Simulation summary

Task: estimate the r2SCAN+rVV10 result for chalcopyrite zinc tin arsenide.
Answer: formation energy per atom -0.25 eV atom⁻¹
In experiments on ZnSnAs2 (I-42d), the formation enthalpy is -58.6 kJ/mol.

Task: estimate the DFT-r2SCAN result for the rubidium chromium hydride Rb2CrH5 (P4/mmm, No. 123).
Answer: ρ_calc 2.62 g/cc and cohesive energy per atom 2.32 eV atom⁻¹

Task: estimate the HSE (33% exact exchange) defect energies in mass action result for ZnTe, doped with 10^20.28 cm⁻³ P and 10^20.5 cm⁻³ Be, grown at 1000 °C with anion share 0.4.
Answer: log10 p (cm^-3) 20.21 and compensating charge density (log10 of the value in cm⁻³) 19.21

Q: What does DFT-r2SCAN give for the protactinium cobalt antimonide Pa3Co3Sb4 (I-43d, No. 220)?
A: The ρ_calc is 11.14 g/cc, the formation energy ΔEcp relative to the most competing phases is -181 meV atom⁻¹ and the cohesive energy per atom is 5.02 eV atom⁻¹.

Q: What does DFT-r2SCAN give for a (110)-oriented surface of TiCo2Mn intermetallic (Fm-3m, No. 225) (4.0 Å film) (remark: doubtful)?
A: The mean density of states in a window of roughly ±0.2 eV centred on EF is 0.798 states/eV per atom, the spin polarisation of the electronic states near the Fermi level is -37.07 % and the largest single-site spin moment (m_max) is 3.319 Bohr magnetons.

Task: estimate the revPBE result for antifluorite Li2S (Fm-3m).
Answer: mean atomic volume 16.0 Å^3/atom
Measurements on Li2S (Fm-3m) find a volume of 15.62 Å³/atom (diffraction).

Q: What does PET-OMat-S (machine-learned potential) give for ReAl2 intermetallic (P6_3/mmc, No. 194)?
A: The mean atomic volume is 16.6 Å^3/atom.

Task: estimate the DFT-PBEsol result for Pd2PtH2 (C2221).
Answer: mean atomic volume 10.3 Å^3/atom

Q: What does r2SCAN+rVV10 give for Sr3Zn2O4I2 (I4/mmm, No. 139)?
A: The formation energy per atom is -2.21 eV atom⁻¹.

Q: What does DFT-PBEsol give for the yttrium gallium nitride YGaN2 (P3m1, No. 156) (-2% biaxial strain in the (0001) plane)?
A: The directional harmonic mean hole mass ⟨1/mh*⟩⁻¹ is 1.963 mₑ, the Hill-averaged shear modulus GH is 33.32 GPa, the Young's modulus E in the Hill approximation is 92.58 GPa, the elastic stiffness coefficient c11 is 203.8 GPa and the elastic stiffness coefficient c12 is 95.64 GPa.

Task: estimate the r2SCAN+rVV10 result for Rb2NiBr6 (Fm-3m).
Answer: mean atomic volume 29.2 Å^3/atom

Task: estimate the DFT-r2SCAN result for double perovskite Sr2AlSbO6.
Answer: ρ_calc 5.94 g/cc, formation energy ΔEcp relative to the most competing phases -28 meV atom⁻¹ and cohesive energy per atom 5.46 eV atom⁻¹

Q: What does DFT-PBEsol give for SrMg2N2 (P-3m1) (+1.6% uniaxial strain along [11-20])?
A: The strain averaged over the two transverse directions is -0.349 %.

Task: estimate the DFT-PBEsol result for Pb2ZrSnO6 (P4/mmm).
Answer: electron effective mass 0.28 mₑ

Q: What does anisotropic Eliashberg theory in PBEsol give for SrAu2 (Imma)?
A: The Tc obtained by solving the anisotropic Eliashberg equations is 0.0 K.

Task: estimate the PBEsol+DMFT at 600 K with a fixed double counting, paramagnetic result for Fe9S8 (Fm-3m) (double counting: fixed, kelvin: 600).
Answer: DMFT gap in the paramagnetic phase 0.0 eV, max. long-lived local moment mz (DMFT, PM phase) 2.6 Bohr magnetons and largest instantaneous local magnetic moment along one axis from DMFT 2.82 Bohr magnetons

Q: What does r2SCAN+U give for the copper vanadium oxide CuVO3 (C2/m, No. 12)?
A: The formation energy per atom is -1.77 eV atom⁻¹.

Task: estimate the a fit to the RPA's screening (on r2SCAN's bands) result for the thallium indium bromide TlIn3Br4 (Amm2, No. 38).
Answer: screening parameter 1.13 Å⁻¹

Task: estimate the DFT-r2SCAN result for the cesium lutetium magnesium sulfide CsLuMgS3 (Cmcm, No. 63).
Answer: electronic dielectric permittivity εel (r2SCAN meta-GGA) 4.28

Q: What does r2SCAN+rVV10 give for NeCs2PdI6 (Fm-3m, No. 225)?
A: The formation energy per atom is -0.83 eV atom⁻¹.

Q: What does PBEsol+D3 give for zinc blende aluminum antimonide (at 2 GPa)?
A: The calculated minimum direct energy gap is 1.903 eV.
Measurements on AlSb (zincblende, F-43m) at ambient pressure find a smallest direct gap of 2.3 eV (295 K, critical point E0, electroreflectance).

Task: estimate the r2SCAN+D4 result for YGeCl5 (P21/m).
Answer: exfoliation energy 17.6 meV Å⁻²

Q: What does DFT-r2SCAN give for the gadolinium cobalt nickel boride Gd3Co7Ni2B6 (Cmmm, No. 65)?
A: The formation energy per atom is -0.39 eV atom⁻¹.

Q: What does DFT-r2SCAN give for potassium thioantimonite (R3m, No. 160)?
A: The ρ_calc is 2.60 g/cc, the formation energy ΔEcp relative to the most competing phases is 65 meV atom⁻¹ and the cohesive energy per atom is 3.10 eV atom⁻¹.